The atomic electron affinity of rhenium is 0.060 eV. The atomic electron affinity of cobalt is 0.66 eV. The atomic electron affinity of indium is 0.38 eV. The measured atomic electron affinity of chromium is 0.68 eV. Arsenic's atomic electron affinity is 0.80 eV. In the gas phase, cesium has an atomic electron affinity of 0.47 eV as a free atom. The measured atomic electron affinity of yttrium is 0.31 eV. The element praseodymium has an atomic electron affinity of 0.11 eV. The atomic electron affinity of tungsten is 0.82 eV. What is the atomic electron affinity of aluminum? It is 0.43 eV.